Q: What does r2SCAN, with faces that PET-OMat relaxed and DFT didn't give for hexagonal Br1 Gd1 O1 (space group P-6m2) (face: (0 0 1))?
A: The formation energy of a 5 nm particle, from slabs that a learned potential alone relaxed is -2.894 eV per atom.

Task: estimate the rev-vdW-DF2 result for rutile PtO2.
Answer: formation energy -0.6 eV per atom
In the lab, PtO2 (phase not stated) shows a formation enthalpy of -133.3 kJ/mol.

Q: What does PBEsol give for Cu3Au-type Ag3Au?
A: The density is 12.97 g/cm³, the mean distance to the nearest neighbour is 2.867 Å, the lattice constant a is 4.055 Å, the mean distance from Au to its 12 nearest neighbours is 2.867 Å and the mean distance from Ag to its 12 nearest neighbours is 2.867 Å.

Q: What does r²SCAN give for LiSb3O8 (space group P21/c)?
A: The density-of-states mass of the electrons is 0.35 mₑ, the electron mass in the lightest direction is 0.32 mₑ, the electron mass in the heaviest direction is 0.40 mₑ, the electrons' distance to the next band at their edge is 1.99 eV, the density-of-states mass of the holes is 1.67 mₑ and the hole mass in the lightest direction is 1.57 mₑ.

Task: estimate the PBE result for cubic Ir1 Li2 Mg1 (space group Fm-3m).
Answer: density 6.77 g/cm³, cohesive energy 3.10 eV/atom and states at Fermi level 0.42 per eV per atom

Q: What does PBEsol give for orthorhombic Mo1 O9 W2 (space group Cmmm)?
A: The calculated band gap is 0.2 eV.

Task: estimate the r²SCAN result for tetragonal Ba1 C2 Pd1 (space group P4/nmm).
Answer: shear modulus 21 GPa and Young's modulus 55 GPa

Q: What does PET-MAD-S 1.6 (machine-learned potential) give for hexagonal La2O3 (-1% uniaxial strain along [11-20])?
A: The volume is 16 Å³ per atom.
Experimentally, unstrained La2O3 (Ia-3) has a volume of 18.62 Å³/atom (diffraction).

Q: What does r2SCAN+rVV10 give for monoclinic Mg1 N5 Sc1 Ta2 (space group Cm)?
A: The density is 7.90 g/cm³, the energy above competing phases is 45 meV/atom and the cohesive energy is 6.67 eV/atom.

Task: estimate the EAM (force field) result for cubic Al2 Au1 Co1 (space group Fm-3m).
Answer: lowest optical phonon at the zone centre (negative if imaginary) 101.9 cm⁻¹

Q: What does GW (G0W0@PBE) give for orthorhombic SiS2 (space group Ibam)?
A: The calculated band gap is 4.3 eV.

Q: What does LDA give for cubic O3 S1 Zn4 (space group P-43m)?
A: The volume is 13 Å³ per atom.